crystal	space group	case	theory	remark	result	experiment
Ba3SrS4	Pm-3m, No. 221	-	PET-OMAD-S (machine-learned potential)	-	bulk modulus 45 GPa	-
ZnO	F-43m	-	DFT-PBEsol	-	shear modulus (Hill average) 38.88 GPa; Young's modulus (Hill average) 107.2 GPa; energy relative to the wurtzite structure 6.99 meV/atom; Poisson's ratio (Hill average) 0.378; longitudinal speed of sound in a polycrystal 5.886 km/s	ZnO (P63mc): Young's modulus 123 GPa, longitudinal speed of sound 6.37 km/s (303 K); ZnO (wurtzite, P63mc): shear modulus 43 GPa (Voigt average from measured single-crystal stiffnesses), Poisson's ratio 0.35 (Voigt average from measured single-crystal stiffnesses)
PtIn8Bi2	P4/mmm	-	DFT (r2SCAN)	-	energy of formation -0.1 eV/atom	-
Zr6P2O	C2/m, No. 12	-	r²SCAN+rVV10	-	volume 18 Å³/atom	-
Mn2VO4	Cm, No. 8	-	r²SCAN+U	-	largest atomic moment 4.15 μB; magnetisation 0.89 T; lead of parallel spins over the best other order -21 meV per magnetic atom	-
FeS	Pnnm, No. 58	-	DFT (r2SCAN)	-	density 3.88 g/cm³; energy above competing phases 43 meV/atom; cohesive energy 4.32 eV/atom; states at Fermi level 0.46 per eV per atom	FeS (phase not stated): cohesive energy 792 kJ/mol (heats of formation); FeS (troilite, P-62c): density 4.8 g/cm³
YAlN2	P3m1, No. 156	-	DFT-PBEsol	-	volume 14 Å³/atom	-
ICl	P2_1/c, No. 14	-	r²SCAN's bands fitted to HSE06's (with spin-orbit coupling)	-	band gap of the bands used, in HSE06 with spin-orbit coupling 2.58 eV	-
CsMn2AsTe	I4mm, No. 107	-	hybrid DFT (HSE06)	-	calculated least direct gap 1.84 eV	-
MgGeN2	R3m	-1.2% biaxial strain in the (0001) plane	DFT-PBEsol	-	lattice constant a 3.161 Å; lattice constant c 16.28 Å; density 4.419 g/cm³; mean distance to the nearest neighbour 1.867 Å; shortest distance from Ge to its first shell of neighbours 1.755 Å; longest distance from Ge to its first shell of neighbours 1.978 Å	unstrained MgGeN2 (Pna21): density 4.41 g/cm³ (X-ray density, X-ray powder diffraction)
layered perovskite K2ZnF4	-	-	DD-r²SCANH with spin-orbit coupling	-	excess of the least direct gap over the band gap by DD-r2SCANH 1.19 eV	-
fcc Pt	-	at 20 GPa	EAM (force field)	-	volume 14 Å³/atom	Pt (Fm-3m) at ambient pressure: volume 15.08 Å³/atom (diffraction)
Sn3Ge3Si6N16	P1, No. 1	-0.75% biaxial strain in the (010) plane	DFT-PBEsol	doubtful	hole mass (harmonic mean over directions) 1.615 m_e	-
In2NaLiO2	P4/mmm	1 + 1 superlattice	MACE-MPA-0 (machine-learned potential)	-	energy of formation -1.1 eV/atom	-
NiPdSb2	P-3m1, No. 164	-	r²SCAN+rVV10	-	volume 19 Å³/atom	-
Rb2TiVBr6	P-3m1, No. 164	-	r²SCAN+U+rVV10	-	density 4.08 g/cm³	-
V3BC	Cmcm	-	DFT (r2SCAN)	-	density 5.80 g/cm³; cohesive energy 6.23 eV/atom; states at Fermi level 0.32 per eV per atom	-
ScV3O6	P1, No. 1	-	r²SCAN+U	-	density 4.64 g/cm³	-
Rb3Co2O5	Cm	double counting: fixed, kelvin: 600	PBEsol+DMFT at 600 K with a fixed double counting	-	magnetic ions' share of the states at the poorer edge of the gap by DMFT, taken as 0 if there is no gap or a wide band sets it 0.0 %	-
BiSb3O4F12	P1, No. 1	-	HSE06+D3	-	energy of formation -1.9 eV/atom	-
Li2Mg4NiMnO8	C2/m, No. 12	double counting: following, kelvin: 600	PBEsol+DMFT at 600 K, paramagnetic	-	paramagnet's gap by DMFT 2.2 eV; paramagnet's largest lasting local moment along one axis by DMFT 3.0 μB; largest instantaneous local moment along one axis by DMFT 3.23 μB	-
MgRh6BeP3	P-6m2, No. 187	-	DFT (r2SCAN)	-	volume 13 Å³/atom	-
shandite-type Ni3Sn2S2	R-3m, No. 166	-	DFT-PBEsol	-	lattice constant a 5.424 Å; lattice constant c 13.03 Å; density 7.168 g/cm³; mean distance to the nearest neighbour 2.315 Å; shortest distance from Ni to its first shell of neighbours 2.163 Å; longest distance from Ni to its first shell of neighbours 2.163 Å	a = 5.468, c = 13.192 Å (shandite, rhombohedral, 293 K, hexagonal setting, powder XRD), density 6.97 g/cm³ (rhombohedral, calculated from X-ray cell)
MgZnF4	I4_1md, No. 109	-	PET-OMAD-S (machine-learned potential)	-	volume 11 Å³/atom	-